First-principles data

With r2SCAN+U, we obtain for NbVO4 (Cmm2) a volume of 11 Å³/atom.
Calculations on GaAsS4 (I-4) with PET-OMat-S (machine-learned potential) yield a volume of 26 Å³/atom.
With r2SCAN meta-GGA, we obtain for Li2Cu2HgZnSnSiS8 (P2) a volume of 20 Å³/atom.
With rev-vdW-DF2, we obtain for Nb2Se (P4/nmm) a volume of 19 Å³/atom. Experimentally, Nb2Se (C2/m) has a volume of 18.51 Å³/atom (diffraction).
Calculations on KHoZnSe3 (Cmcm) with r2SCAN+rVV10 yield a volume of 26 Å³/atom.
With DFT (PBEsol), we obtain for TmVO4 (I41/amd) a volume of 13 Å³/atom. Experimentally, it has a volume of 12.66 Å³/atom (diffraction).
With r2SCAN+rVV10, we obtain for Ca2GaGeP (P21/m) a volume of 25 Å³/atom.
Calculations on La5InSe8 (I-4) with r2SCAN+rVV10 yield a volume of 27 Å³/atom.
With r2SCAN meta-GGA, we obtain for LaGaOS2 (Pbcm) a volume of 19 Å³/atom.
Calculations on TiSe2 (R-3m) with rVV10 yield a volume of 23 Å³/atom. When TiSe2 (P-3m1) is measured, the volume is 21.60 Å³/atom (diffraction).
Calculations on TiFeAs (P-62m) with r2SCAN meta-GGA yield a volume of 14 Å³/atom.
With HSE06 hybrid DFT, we obtain for SrSc2Te4 (P2/m) a volume of 34 Å³/atom.
Calculations on Cs5AgSi3Te9 (P213) with r2SCAN+rVV10 yield a volume of 43 Å³/atom.
With r2SCAN meta-GGA, we obtain for ordered Ga0.75Al0.25Sb (Amm2) a volume of 29 Å³/atom.
Calculations on SrIn2NpBr8 (P2/m) with r2SCAN+rVV10 yield a volume of 37 Å³/atom.
With r2SCAN+rVV10, we obtain for LaAuS2 (C2/m) a volume of 27 Å³/atom.